Computed values

Crystal  Symmetry  Case  Theory  Remark  Result  lab value
H$_{7}$TaYb  #11  -  r²SCAN  -  NN Ta–H separation 1.80 Å; NN Yb–H separation 2.22 Å  -
Ca3Fe2Zr2SiO12  I41/acd  -  r²SCAN+U  -  conduction-band effective mass along c 13 m0  -
Br$_{6}$CsLaSn  #149  -  r²SCAN+rVV10 shifted to the HSE06 gap  -  direct absorption edge (α = 1 μm⁻¹) 4.11 eV; computed onset–gap separation (E$_{onset}$ − E$_{gap}$) 0.01 eV; direct absorption edge (α = 10 μm⁻¹) 4.25 eV; coefficient of direct absorption for 589 nm light 0.00 per μm; η$_{max}$ of an ideal 0.5 μm thick solar cell (direct transitions only) 0.0 %  -
CrNNb  #129  (111) surface plane, NbN-terminated, with Cr beneath  r²SCAN  -  direction-averaged surface stress (tensile positive) 1.6 N/m  -
LiY2Ti2O5S2  Immm  -  r²SCAN  -  root-mean-square displacement of Li along one axis at 298 K 0.150 Å; root-mean-square displacement of Y along one axis at 298 K 0.073 Å; root-mean-square displacement of Ti along one axis at 298 K 0.062 Å; root-mean-square displacement of O along one axis at 298 K 0.081 Å; root-mean-square displacement of S along one axis at 298 K 0.077 Å  -
AgLa$_{3}$Se$_{7}$Si  #173  temp. 300 K  r²SCAN  -  a-axis lattice thermal conductivity of a single 100 nm grain 0.89 W/m·K; intragrain lattice thermal conductivity along b for a grain size of 100 nm 0.89 W/m·K; lattice contribution to the thermal conductivity along c within one grain of size 100 nm 1.6 W/m·K  -
GaTi$_{2}$  #194  -  vdW-DF2  -  magnetic moment 0.00 μB/atom  -
NbO$_{8}$Sb$_{3}$  #7  temp. 300 K  r²SCAN  -  3rd-order/2nd-order force ratio in percent for thermal displacements with classical statistics 14; percent 4-phonon contribution to τ⁻¹ of heat-carrying phonons 13; coherence contribution to lattice thermal conductivity in percent 19  -
AsGaIn$_{3}$P$_{3}$  #6  -  PET-OMAD-S+D3(BJ) (machine-learned potential)  -  average volume per atom 23.9 Å³/atom  -
O$_{6}$Pd$_{3}$Rh  #65  -  r²SCAN  -  PDOS(E$_{F}$) of palladium 4d orbitals per eV per atom of Pd 0.28; PDOS(E$_{F}$) of rhodium 4d orbitals per eV per atom of Rh 0.87; PDOS(E$_{F}$) of oxygen 2p orbitals per eV per atom of O 0.15  -
Mg$_{4}$Sc$_{3}$Y  #123  -  r²SCAN  -  imaginary dielectric function ε$_{2}$ (interband only) at 0.5 eV 36; imaginary dielectric function ε$_{2}$ (interband only) at 0.75 eV 22; imaginary dielectric function ε$_{2}$ (interband only) at 1 eV 16; imaginary dielectric function ε$_{2}$ (interband only) at 1.25 eV 19; imaginary dielectric function ε$_{2}$ (interband only) at 1.5 eV 21; imaginary dielectric function ε$_{2}$ (interband only) at 2 eV 17  -
LaPdGe2  Cmcm  -  r²SCAN  -  PDOS(E$_{F}$) of lanthanum 5d orbitals per eV per atom of La 0.39; PDOS(E$_{F}$) of lanthanum 4f orbitals per eV per atom of La 0.076; PDOS(E$_{F}$) of palladium 4d orbitals per eV per atom of Pd 0.21; PDOS(E$_{F}$) of germanium 4s orbitals per eV per atom of Ge 0.041; PDOS(E$_{F}$) of germanium 4p orbitals per eV per atom of Ge 0.26  -
AlNY$_{3}$  #221  -  r²SCAN  -  mean Bader atomic volume of yttrium 17.4 Å^3; mean Bader atomic volume of aluminum 40.9 Å^3; mean Bader atomic volume of nitrogen 15.6 Å^3  -
Pb$_{3}$S$_{2}$Se$_{2}$Sn  #166  -  PBEsol  -  bulk modulus B 57 GPa  -
In$_{0.1875}$Al$_{0.8125}$As$_{0.8125}$P$_{0.1875}$–In$_{x}$Ga$_{1-x}$P (x = 0.875) heterointerface, (001) orientation, at the in-plane lattice constant of In$_{0.375}$Ga$_{0.625}$As  -  -  HSE06 + SOC  -  conduction band offset E$_{c}$(In$_{0.875}$Ga$_{0.125}$P) − E$_{c}$(In$_{0.1875}$Al$_{0.8125}$As$_{0.8125}$P$_{0.1875}$) -0.368 eV; valence band offset E$_{v}$(In$_{0.1875}$Al$_{0.8125}$As$_{0.8125}$P$_{0.1875}$) − E$_{v}$(In$_{0.875}$Ga$_{0.125}$P) 0.013 eV; computed band gap of In$_{0.1875}$Al$_{0.8125}$As$_{0.8125}$P$_{0.1875}$ 1.808 eV; computed band gap of In$_{0.875}$Ga$_{0.125}$P 1.453 eV  -
Ba$_{8}$Bi$_{4}$O$_{17}$  #107  -  r²SCAN  -  crystallographic density D$_{x}$ 6.82 g/cc  -
Ti2SnGeO8  Cmmm  -  r²SCAN  without LO-TO splitting  highest optical phonon frequency at Γ 805 cm⁻¹  -
BN  P-6m2  at 4.5 GPa  r²SCAN+rVV10  doubtful  κ$_{L}$ along the c axis at room temperature 21.00 W/m·K  BN (P63/mmc) at ambient pressure: thermal conductivity 4.8 W/(m K) (along c, 295 K, time-domain thermoreflectance)
fcc Ir  Fm-3m  -  BEEF-vdW  -  bulk modulus B 325 GPa  bulk modulus 355 GPa (fcc)
BaCu$_{2}$Sb$_{2}$  #139  (116) surface plane, CuSb$_{2}$-terminated, with Ba$_{3}$Cu$_{4}$Sb$_{2}$ beneath  r²SCAN  -  work function Φ 3.75 eV  -
Cl$_{4}$Th  #141  chlorine self-interstitial, in the growth environment that most promotes this defect  r²SCAN+rVV10 with HSE06 band edges  -  formation energy at the VBM for charge state +1 0.80 eV; formation energy at the VBM for charge state 0 2.01 eV; formation energy at the VBM for charge state -1 2.99 eV  -
C$_{3}$In$_{3}$V$_{2}$Zr$_{4}$  #15  -  r²SCAN  -  electron occupation of the 5p subshell per indium atom 2.2; occupied In 5p band center relative to the Fermi level -2.84 eV; electron occupation of the 2p subshell per carbon atom 3.3; occupied C 2p band center relative to the Fermi level -3.77 eV  -
LiPrHf2N4  Cmcm  -  r²SCAN  4f levels left out  E_above_hull 0.0 meV/atom; crystallographic density D$_{x}$ 9.57 g/cc; E$_{form}$ (SOC) -1.702 eV per atom  -
Y6CuAu5  Cmmm  -  r²SCAN  -  worst-axis resistivity scaling figure of merit ρ$_{0}$ × λ 15.4 ×10⁻¹⁶ Ω m²  -